First-principles data

tetragonal Zn₃SeTe₂ (space group I4̄m2, tetragonal) by Stillinger-Weber (force field) (remark: without LO-TO splitting) → top zone-centre optical mode 308 cm⁻¹
orthorhombic TmAgSe₂ (space group P2₁2₁2₁, orthorhombic) by r2SCAN → conduction-band Fröhlich electron–phonon coupling constant 1.58, binding energy of the electron polaron 38 meV, polaron mass for electrons 1.1 m0, Frohlich coupling strength for holes 1.32, Eb (hole polaron) 31 meV, polaron mass for holes 0.74 m0
orthorhombic BaZnOS (barium zinc oxysulfide) (space group Cmcm, orthorhombic), at the r2SCAN geometry by GLLB-SC → calculated energy band gap 4.22 eV; vs measured: optical gap = 3.9 eV (give or take 0.3, at an unstated temperature, by diffuse-reflectance spectroscopy)
cubic MgZrNi₂ (space group Fm3̄m, cubic) by r2SCAN → K0 128 GPa
NbAs (001)/AgSbF₆ (100) stack by r2SCAN+rVV10 with HSE06 band edges (remark: this method failed a lab check: a barrier's change between two metals on one substrate) → hole Schottky barrier 3.21 eV
orthorhombic Be₄FeRu₃Si₄ (space group Imm2, orthorhombic) by r2SCAN → cell volume per atom 10.8 Å³/atom
trigonal TlGaAlP₃ (space group P3m1, trigonal) by LDA → calculated direct gap Eg,dir 0.360 eV
orthorhombic Ti₂Rh₄SiGe (space group Cmmm, orthorhombic) by r2SCAN (remark: doubtful: the cell and its end members may not have kept one structure) → mixing enthalpy with respect to I4/mmm TiRh₂Si and I4/mmm TiRh₂Ge 1.708 meV atom⁻¹
BiZn2O2(PO4) (space group Pnma) by r2SCAN → mean phonon frequency ⟨ω⟩ for Bi atoms 114 cm⁻¹, mean phonon frequency ⟨ω⟩ for Zn atoms 179 cm⁻¹, mean phonon frequency ⟨ω⟩ for P atoms 633 cm⁻¹, mean phonon frequency ⟨ω⟩ for O atoms 466 cm⁻¹
cubic Rh₂ZnAl (space group Fm3̄m, cubic) by r2SCAN → heat of formation -0.86 eV atom⁻¹
orthorhombic Ti₂MoSn (space group Cmcm, orthorhombic) by r2SCAN → calculated energy band gap 0.00 eV
BaPuO3 (space group Pnma) by r2SCAN+U → site-projected magnetic moment of Pu 3.57 Bohr magnetons
orthorhombic CaAlO(BO₃) (space group Ccc2, orthorhombic), vacancy on the O sublattice, position 8d, fractional coordinates 0.15, 0.37, 0.73, growth limit with the lowest E_form for this defect by r2SCAN with HSE06 band edges (remark: further charges may be stable; From another starting structure this defect rearranged the whole cell, so a lower form exists, its energies are upper limits, and its levels may be wrong) → formation energy with the Fermi level at midgap 1.31 eV
orthorhombic IrIn₂ (space group Fddd, orthorhombic) by PBEsol + spin-orbit coupling → ħω_p 3.8 eV, Fermi-surface rms of the electron group velocity 0.43 ×10⁶ m/s, ħω_ln 9.1 meV, root-mean-square phonon energy ħω_2 weighted by electron–phonon coupling 11 meV, λ⟨ω²⟩ 76 meV², phonon energy at which the cumulative electron-phonon coupling λ(ω) reaches half its total 9.0 meV
triclinic Ag₂AlGaSSe₃ (space group P1, triclinic) by r2SCAN → orientationally averaged effective hole mass (harmonic average) 0.463 m0
ScCl (space group R-3m), (0001) surface by r2SCAN → surface energy σ 0.03 J/m^2